We ran r2SCAN on CsHfF5 in C2/m, #12 and found that its calculated band gap is 7.37 eV.
We ran r2SCAN on CaCdGe2N4 in I-4, #82 and found that its magnetic moment is 0.00 μB/atom.
We ran PBEsol on InB3N4 in P-43m, #215 ((001) in-plane biaxial strain of +0.75%) and found that its hole mass (harmonic mean over directions) is 1.056 m_e, its shear modulus (Hill average) is 147.7 GPa, its Young's modulus (Hill average) is 374.3 GPa, its energy relative to the unstrained cell is 1.230 meV/atom and its mean in-plane stress, positive in tension is 3.612 GPa.
When HfZr2Ti2N5 in C2/m, #12 is calculated with PBEsol, the formation energy is -1.88 eV/atom.
We ran r2SCAN+D4 on Al2CF2 in I-4m2, #119 and found that its volume is 12.2 Å³/atom.
When SrPd2As2 in I4/mmm is calculated with TPSS, the density of states within about 0.2 eV of the Fermi level is 0.389 states/eV per atom.
When L12 scandium trialuminide is calculated with WC, the density of states within about 0.2 eV of the Fermi level is 0.316 states/eV per atom.
When Tl2FeIF4 in P4/mmm, #123 is calculated with r2SCAN, the volume is 20.5 Å³/atom.
We ran PBE on La5Si3(001) surface in I4/mcm, #140 and found that its surface energy is 0.72 J/m2.
When hexagonal vanadium diboride (5 GPa) is calculated with PBEsol, the density of states within about 0.2 eV of the Fermi level is 0.381 states/eV per atom, the mean Fermi velocity is 5.138 10⁵ m/s, the Drude plasma energy (mean over directions) is 6.265 eV, the Drude plasma energy (in the basal plane) is 5.974 eV, the Drude plasma energy (along c) is 6.809 eV and the resistivity times mean free path, ρλ (mean over directions) is 7.005 10⁻¹⁶ Ω m².
We ran PET-OMAD-S (machine-learned potential) on caesium chloride in P6_3/mmc, #194 and found that its energy relative to the CsCl type structure is 26.61 meV/atom.
When rock-salt SrSe in Fm-3m (-1.6% uniaxial strain along [110]) is calculated with PBE0@PBE, the calculated band gap is 3.69 eV. Measurements on unstrained SrSe (NaCl type, Fm-3m) find an optical gap of 3.73 eV (300 K, absorption edge).
When CaCu2Si2 in I4/mmm is calculated with PET-OMAD-S (machine-learned potential), the elastic constant C44 is 70.77 GPa, the Poisson's ratio (Hill average) is 0.240, the longitudinal speed of sound in a polycrystal is 6.114 km/s, the transverse speed of sound in a polycrystal is 3.577 km/s and the elastic Debye temperature is 471.5 K.
We ran r2SCAN on HfMnPd2 in I4/mmm, #139 and found that its density is 11.43 g/cm³, its energy above competing phases is 48 meV/atom, its cohesive energy is 5.04 eV/atom and its states at Fermi level is 0.34 per eV per atom.
We ran r2SCAN+rVV10 on cubic Cs3Sb in Fm-3m and found that its calculated least direct gap is 1.47 eV. As measured, Cs3Sb (alloy, Fd-3m) has a band gap of 1.6 eV (300 K).
We ran r2SCAN, against HSE06's band edges on N on the O site in KTl3UO5 in Cm, #8 and found that its defect's donor level, below the conduction-band bottom is 2.30 eV, its dopant acceptor level above the valence-band top is 0.73 eV and its defect's deepest level, from the nearer band edge is 0.73 eV.